| formula | space group | case | functional | result | lab value |
|---|---|---|---|---|---|
| AuCu3-type ScIn3 | Pm-3m | - | r2SCAN, harmonic, at constant volume | C_v (r2SCAN, harmonic, T = 298 K) 97.2 J/(mol K) | - |
| hexagonal TeZn | #186 | - | PET-OMAD-S (machine-learned potential) | frequency of the lowest Γ-point optical mode (negative values denote imaginary frequencies) 41.48 cm^-1; coefficient of linear expansion at room temperature averaged over the three principal axes 10.16 10⁻⁶/K; linear thermal expansivity normal to the c-axis at room temperature 9.592 10⁻⁶/K; linear thermal expansivity along c at room temperature 11.29 10⁻⁶/K; average Grüneisen parameter at room temperature 1.025; Cp (300 K) 48.52 J/(mol K) | TeZn (F-43m): linear thermal expansion coefficient = 8.2 10⁻⁶/K (300 K); TeZn (cubic, F-43m): linear thermal expansion coefficient = 8.19 10⁻⁶/K (283 K); TeZn (zincblende, F-43m): linear thermal expansion coefficient = 8.5 10⁻⁶/K (300 K), Grüneisen parameter = 0.07 (low-temperature limit, from thermal expansion), heat capacity = 49.7 J/(mol K) (298 K) |
| CsCuMoSe4 | I-4 | element: Cs | PBEsol, harmonic, at constant volume | PBEsol harmonic phonon heat capacity C_V at 298 K 165.2 J/(mol K) | - |
| CaSiB5 | P4mm | - | a learned potential, harmonic, on a structure that the potential relaxed and DFT didn't | MLIP ratio of the top to the bottom of the first phonon gap (1 if gapless) 1.09; zero-point energy from a machine-learned potential 98.1 meV per atom; vibrational contribution to the entropy at T = 298 K (ML potential) 95.9 J/(mol K) | - |
| AgInTe2 chalcopyrite | - | - | PET-OMAD-S (machine-learned potential) | coefficient of linear expansion at room temperature averaged over the three principal axes 11.07 10⁻⁶/K; average Grüneisen parameter at room temperature 1.088; Cp (300 K) 98.32 J/(mol K); entropy at 298.15 K 188.36 J/(mol K) | linear thermal expansion coefficient = 4.3 10⁻⁶/K (chalcopyrite, polycrystal) |
| BaCu2Te2 | #62 | temperature: 300 | PET-MAD, anharmonic (SCPH), at 300 K, on a structure that the potential relaxed and DFT didn't | MLIP-based SCPH volume V at room temperature 26.14 Å³ per atom; vibrational entropy at 300 K by SCPH in a learned potential 227.0 J/(mol K) | - |
| Mg2Mo5N9Zn2 | #187 | - | PBEsol, quasi-harmonic to first order, at constant pressure, with the electrons' part, if any | PBEsol specific heat at constant pressure at room temperature 328 J/(mol K) | - |
| AgKS | #187 | element: K | r2SCAN, harmonic | upper-to-lower edge frequency ratio of the lowest phonon band gap (r2SCAN, 1 if no gap) 1.07; E_ZPE (r2SCAN) 24.4 meV per atom; r2SCAN vibrational entropy at 298 K 122.7 J/(mol K); centroid of the K-projected phonon DOS calculated with r2SCAN 112 cm^-1; ⟨F⟩_K (r²SCAN) 30 N/m; single-axis r.m.s. atomic displacement √⟨u²⟩ of K at T = 0 K (r2SCAN meta-GGA) 0.0645 Å | - |
| BeTe | #216 | external pressure of 6 GPa | PET-OMAD-S (machine-learned potential) | coefficient of linear expansion at room temperature averaged over the three principal axes 4.536 10⁻⁶/K; average Grüneisen parameter at room temperature 0.695; Cp (300 K) 39.48 J/(mol K); entropy at 298.15 K 50.74 J/(mol K) | BeTe (F-43m) at ambient pressure: linear thermal expansion coefficient = 7.66 10⁻⁶/K (300 K, handbook value) |
| PSiTc | #8 | - | PET-OMAD, quasi-harmonic to first order, at constant pressure (on a structure that the potential relaxed and DFT didn't) | constant-pressure heat capacity at room temperature from a machine-learning potential 64.2 J/(mol K) | - |
| Sr2MnAlAsO3 | P4/nmm | - | PET-OMat, harmonic (on a structure that the potential relaxed and DFT didn't) | MLIP ratio of the top to the bottom of the first phonon gap (1 if gapless) 1.03; zero-point energy from a machine-learned potential 51.8 meV per atom; vibrational contribution to the entropy at T = 298 K (ML potential) 193.6 J/(mol K); harmonic phonon heat capacity at 298 K calculated with a machine-learned potential 168.0 J/(mol K) | - |
| α-AlF3 | #167 | - | PET-OMAD-S (machine-learned potential) | frequency of the lowest Γ-point optical mode (negative values denote imaginary frequencies) 86.84 cm^-1; coefficient of linear expansion at room temperature averaged over the three principal axes 22.73 10⁻⁶/K; linear thermal expansivity normal to the c-axis at room temperature 32.68 10⁻⁶/K; linear thermal expansivity along c at room temperature 2.847 10⁻⁶/K; average Grüneisen parameter at room temperature 0.737; Cp (300 K) 76.60 J/(mol K) | heat capacity = 75.1 J/(mol K) (298 K) |
| TiPO3F3 | P-1 | - | a learned potential, harmonic, on a structure that the potential relaxed and DFT didn't | MLIP ratio of the top to the bottom of the first phonon gap (1 if gapless) 1.01; zero-point energy from a machine-learned potential 84.0 meV per atom; vibrational contribution to the entropy at T = 298 K (ML potential) 151.2 J/(mol K) | - |
| LaNaO2 | #227 | - | PBEsol, quasi-harmonic to first order, at constant pressure, with the electrons' part, if any | PBEsol specific heat at constant pressure at room temperature 92.8 J/(mol K) | - |
| rock-salt HfB | Fm-3m | - | DFT-PBE | coefficient of linear expansion at room temperature averaged over the three principal axes 6.294 10⁻⁶/K; average Grüneisen parameter at room temperature 1.347; Cp (300 K) 41.58 J/(mol K); entropy at 298.15 K 48.06 J/(mol K) | - |
| Ba2F2O | #164 | temperature: 300 | self-consistent phonons (a learned potential corrected by r2SCAN, on DFT's structure as the potential relaxed it when warm) | SCPH phonon entropy S_ph(300 K) from an ML potential with an r²SCAN correction 167.0 J/(mol K); temperature above which the structure is dynamically stable by SCPH with a machine-learning potential corrected to r2SCAN 0.0 K | - |